At the LDA level, GaSbTeO₆ [P312, no. 149] (remark: doubtful: it relaxed to a cell whose proportions differ from the given one's by over 8%) shows a static k value of 16.3.

According to r2SCAN with HSE06 band edges, a native Mg interstitial (Mgᵢ) in ordered Mg₀.₂₅Cd₀.₇₅O [P4̄3m, no. 215] (in the growth that favours it most) (remark: further charges may be stable) has a defect formation energy ΔH_D,q (q = +2, E_F = E_V) of -2.33 eV, a defect formation energy ΔH_D,q (q = +1, E_F = E_V) of -0.62 eV and a defect formation energy ΔH_D,q (q = 0, E_F = E_V) of 1.18 eV.

According to r2SCAN, Sc₆SnGe₂Te₃ [C2/m, no. 12] has a reflectance (λ = 450 nm) of 41 %, a reflectance (λ = 550 nm) of 39 %, a reflectance (λ = 633 nm) of 43 % and a reflectance (λ = 650 nm) of 44 %.

At the r2SCAN level, β-molybdenum diboride [R3̄m, no. 166] shows an electron-phonon coupling strength of 0.40, a relative contribution of the three lowest phonon branches to λ of 44 %, a T_c of 0.64 K, a T_c (anisotropic) of 0.86 K, a critical temperature T_c estimated with McMillan's equation of 0.74 K and a critical temperature T_c estimated with the Allen–Dynes equation of 0.75 K.

According to r2SCAN+rVV10, C₄H₁₀Cl₂FeN₂ [C2/c, no. 15] has an elastic stiffness C44 of 12.6 GPa, an elastic stiffness C55 of 19.3 GPa, an elastic stiffness C66 of 11.2 GPa, an elastic stiffness C15 of 6.6 GPa, an elastic stiffness C25 of 6.7 GPa and an elastic stiffness C35 of 9.1 GPa.

At the PBEsol level, a neutral Pd-site vacancy (VPd) (next to 2 Hf, 4 Pd and 6 Zn) in HfPd₆Zn₅ [Cmmm, no. 65] (36-atom cell, from the pure elements) shows an E_f of 2.09 eV.

According to HSEsol, SrCu2O2 [I41/amd] has a computed bandgap of 3.09 eV. In experiments on it, the band gap is 3.34 eV (polycrystal, spectroscopic ellipsometry).

According to r2SCAN, DyTiSi [P4/nmm] (remark: metallic, and in good metals electrons carry most of the heat) has a bulk/shear modulus ratio of 1.58, a longitudinal elastic wave velocity (v_l) of 5.21 km/s, a shear wave velocity of 3.06 km/s, an average elastic wave velocity v_m of 3.39 km/s, a θ_Debye of 369 K and a minimum lattice thermal conductivity κ_min of 0.84 W/(m K).

At the r2SCAN+rVV10 with HSE06 band edges level, interstitial H in MoTe2 [P-6m2] shows a zero-phonon energy for hole capture at a centre of charge 0 of 0.99 eV, a relaxation energy E_rel (hole capture, initial charge 0) of 0.07 eV, a peak emission energy E_em for hole capture at charge 0 (if radiative) of 0.93 eV and a photoluminescence linewidth at 300 K for recombination of a valence-band hole with the defect in charge state 0 of 0.14 eV.

At the r2SCAN level, Ir₂CuB₂ [I4/mmm, no. 139] shows a mean Bader effective charge Q_B of Ir of -0.53 e, a mean Bader effective charge Q_B of Cu of 0.15 e and a mean Bader effective charge Q_B of B of 0.46 e.

According to r2SCAN+SOC, Sr₂La₃PaN₆ [C2/m, no. 12] has a VB spin splitting of 0.00 meV, an α (VB spin splitting) of 0.00 eV Å, a CB spin splitting of 0.00 meV and a spin-splitting parameter α of the conduction band of 0.00 eV Å.

According to r2SCAN+rVV10, palladium(II) sulfite (PdSO₃) [P2₁/m, no. 11] (at 300 K) has a constant-volume heat capacity of 2.04 MJ/(m³ K).

At the r2SCAN+rVV10 and r2SCAN level, ordered CdTe₀.₂₅Se₀.₅S₀.₂₅ [I4̄2m, no. 121] shows a square of the largest thickness-shear coupling factor k of 2.3 %, a max. e31,f (clamped film) of 0.23 C m⁻² and a max. energy harvesting FoM of 0.6 GPa.

At the r2SCAN level, LaCm₂N₃ [C2/m, no. 12] shows a total moment μ_tot of 14 μB per formula unit, a net magnetization of 1.62 T and a spin polarization of the density of states at the Fermi level of 81 %.

According to r2SCAN, Y₄Rh₅In [P4/mmm, no. 123] has an imaginary part of the dielectric constant due to interband transitions at 0.5 eV of 81, an imaginary part of the dielectric constant due to interband transitions at 0.75 eV of 42, an imaginary part of the dielectric constant due to interband transitions at 1 eV of 30, an imaginary part of the dielectric constant due to interband transitions at 1.25 eV of 20, an imaginary part of the dielectric constant due to interband transitions at 1.5 eV of 16 and an imaginary part of the dielectric constant due to interband transitions at 2 eV of 11.

According to r2SCAN+rVV10 with HSE06 band edges, N substituting for Se (NSe) in ordered BaSe₀.₈S₀.₂ [Immm, no. 71] (site 4j at 0.5 0 0.1) has a number of unpaired electrons in the +1 charge state of 2, a number of unpaired electrons in the 0 charge state of 1 and a number of unpaired electrons in the -1 charge state of 0.00.

According to r2SCAN+rVV10, SrPuBr₄ [R3̄m, no. 166] has a site-projected magnetic moment of Pu of 5.63 μ_B.

At the r2SCAN level, Ca₄AlTi₃Si₄O₁₉F [P1̄, no. 2] shows a mean Bader effective charge Q_B of Ca of 1.64 e, a mean Bader effective charge Q_B of Al of 2.62 e, a mean Bader effective charge Q_B of Ti of 2.40 e, a mean Bader effective charge Q_B of Si of 3.31 e, a mean Bader effective charge Q_B of O of -1.51 e and a mean Bader effective charge Q_B of F of -0.91 e.

At the r2SCAN+rVV10 level, Sn(100) on YPO4(100) (zircon structure) shows a metal–substrate distance of 2.45 angstrom.

At the r2SCAN+rVV10 with HSE06 band edges level, the cubic CoSi₂(110)/hexagonal MgTe(112̄0) contact (remark: this method failed a lab check: a barrier's change between two metals on one substrate) shows an n-SBH of 1.57 eV and a p-SBH of 1.54 eV.

At the r2SCAN+rVV10 level, UBrCl₂ [Cmcm, no. 63] shows a mean Bader effective charge Q_B of U of 2.10 e, a mean Bader effective charge Q_B of Br of -0.66 e and a mean Bader effective charge Q_B of Cl of -0.72 e.

According to HSE06+SOC, Ag8SF6 [R-3] has an undoped Seebeck coefficient at 600 K in the density-of-states scattering model of -902 μV/K and an undoped Seebeck coefficient at 900 K in the density-of-states scattering model of -601 μV/K.

According to r2SCAN, the Mo₃N₂(011̄2) surface [R3̄m, no. 166] (N-terminated, with Mo beneath) has a surface energy σ of 2.78 J m⁻².

According to r2SCAN+rVV10 with HSE06 band edges, Ho on Sb's site in InSb2S4Cl [C2/m] (site 4i at 0.2 0 0.1, in the growth that favours it most) (remark: further charges may be stable) has a defect formation energy ΔH_D,q (q = +1, E_F = E_V) of 0.88 eV and a defect formation energy ΔH_D,q (q = 0, E_F = E_V) of 0.85 eV.

At the r2SCAN+rVV10 level, Fm-3m Cu(100) on Pm-3m Mg3NF3(100), fit 2 shows a minimum atom–atom distance between film and substrate of 2.03 angstrom and an interface dipole Δ of 1.70 eV.

At the r2SCAN level, Au6GaSn [R-3] shows a per-atom electron population of the occupied Sn(5s) states of 1.7, an occupied Sn 5s band centre relative to E_F of -7.61 eV, a per-atom electron population of the occupied Sn(5p) states of 2.8 and an occupied Sn 5p band centre relative to E_F of -4.36 eV.

At the r2SCAN+rVV10 level, GdI [R-3m] shows an electronic density of states N(E_F) with SO coupling of 0.19 per eV per atom.

At the r2SCAN level, a neutral Ti-site vacancy (VTi) (site 2 of 2) in Ba₃Ti₄O₉ [R3̄m, no. 166] (32-atom cell) shows an average outward displacement of the defect's nearest neighbors of 0.190 angstrom and a maximum host-atom displacement of 0.242 angstrom.

According to r2SCAN, NbFePt₃ [C2/c, no. 15] has a net spin moment of 0.63 μB/atom.

At the r2SCAN level, Na₃SnSi₃O₉F [C2/m, no. 12] shows an elastic stiffness C11 of 127 GPa, an elastic stiffness C12 of 30.3 GPa, an elastic stiffness C13 of 52.8 GPa, an elastic stiffness C22 of 117 GPa, an elastic stiffness C23 of 46.1 GPa and an elastic stiffness C33 of 166 GPa.

At the PBEsol level, magnesium boronitride (Mg₃BN₃) [P6₃/mmc, no. 194] (+3% uniaxial strain along [1-100]) shows a lowest ω_opt(Γ) (< 0 if imaginary) of 46.07 cm⁻¹.

According to r2SCAN, Cu2Au3Al2 [C2/m] has a Cu-3d N(E_F) per eV per Cu atom of 0.095, an Au-5d N(E_F) per eV per Au atom of 0.076 and an Al-3p N(E_F) per eV per Al atom of 0.34.